{"compound": "Mg3TeSeS", "space_group": "Cc", "method": "r2SCAN+rVV10", "theoretical density [g/cm3]": 3.20, "decomposition energy (negative if stable) [meV atom⁻¹]": 37, "cohesive energy of the solid [eV/atom]": 3.65}
{"compound": "antiperovskite Y3InC", "method": "r2SCAN+rVV10", "theoretical density [g/cm3]": 5.54, "decomposition energy (negative if stable) [meV atom⁻¹]": -109, "cohesive energy of the solid [eV/atom]": 5.38, "DOS at EF [per eV per atom]": 0.07}
{"compound": "zinc-blende ZnS", "system": "+3% biaxial strain in the (001) plane", "method": "GW (G0W0 from PBE)", "calculated direct band gap [eV]": 3.108, "experiment": "unstrained ZnS (zinc blende, F-43m): band gap = 3.7 eV"}
{"compound": "palladium(II) selenide", "space_group": "P63/mmc", "method": "SevenNet-l3i5 (machine-learned potential)", "cell volume per atom [Å³ per atom]": 19.0, "experiment": "PdSe (P42/mbc): volume = 19.50 Å³/atom (153 K, diffraction)"}